Simulation summary

- cristobalite-type BPO4, +1% biaxial strain parallel to (110): r²SCAN energy relative to the unstrained cell 0.834 meV/atom, mean in-plane stress, positive in tension 1.845 GPa
- GaBP2 [#115]: PET-OMat-S (machine-learned potential) mean lattice thermal conductivity at 300 K 70.74 W/(m K), lattice thermal conductivity across the c axis at 300 K 78.42 W/(m K), lattice thermal conductivity along the c axis at 300 K 55.38 W/(m K), mean lattice thermal conductivity at 300 K with a single isotope of each element 76.84 W/(m K)
- rock-salt SrSe [#225], -1.5% biaxial strain parallel to (001): PET-OMat-S (machine-learned potential) energy relative to the unstrained cell 4.562 meV/atom, mean in-plane stress, positive in tension -1.639 GPa
- anatase TiO2 [#141], under an applied pressure of 5 GPa: GGA-PBEsol mean electron mass 0.54 m_e; vs measured: TiO2 (anatase, I41/amd) at ambient pressure: electron mass = 1 m_e (approximate)
- CaMnF4 (calcium manganese fluoride) [#140]: r2SCAN+U largest altermagnetic splitting 0.18 eV, mean altermagnetic splitting 0.035 eV, lead of the best altermagnetic order over the best other 0.0 meV per magnetic atom
- MgAgSn intermetallic [#216]: PET-OMAD-S (machine-learned potential) volume 22.3 Å³/atom
- PtS [P42/mmc], at 16 GPa: GGA-PBE calculated band gap 0.53 eV; vs measured: PtS (P42/mmc) at ambient pressure: band gap = 0.64 eV (thermal gap)
- TiP-type ZrAs [#194], -1% biaxial strain parallel to (0001): PET-MAD-S 1.6 (machine-learned potential) energy relative to the unstrained cell 1.581 meV/atom, mean in-plane stress, positive in tension -1.224 GPa
- shandite (Ni3Pb2S2): PET-OMAD-S (machine-learned potential) bulk modulus 66 GPa
- W2S3Se [#12], 2D form, 2-layer slab: r2SCAN+D3(BJ)-ATM cleavage energy 0.34 J/m2
- PaOF3 [#91]: r²SCAN density 6.76 g/cm³, cohesive energy 6.33 eV/atom
- Na2O2 (sodium oxide) [#71]: r2SCAN+rVV10 density 2.54 g/cm³, energy above competing phases 14 meV/atom, cohesive energy 3.21 eV/atom; vs measured: Na2O2 (P-62m): density = 2.55 g/cm³ (293 K)
- K3CoO4 (potassium cobalt oxide) [#121]: r2SCAN+U energy of formation -1.29 eV/atom
- PbBr2 (lead bromide) [#136], (100) surface, film thickness 17.6 Å: GGA-PBE (remark: doubtful: it includes the strain energy of another functional's geometry) surface energy 0.10 J/m2
- Cu2O(SO4) [#70]: HSE06 net moment 0.00 μB/atom; vs measured: CuS0.5O2.5 (alloy, C2/m): saturation moment per atom = 0.0575 μB (along b, 1.5 K, neutron diffraction)
- RbNaTiO3 [Cmcm]: r²SCAN energy of formation -2.67 eV/atom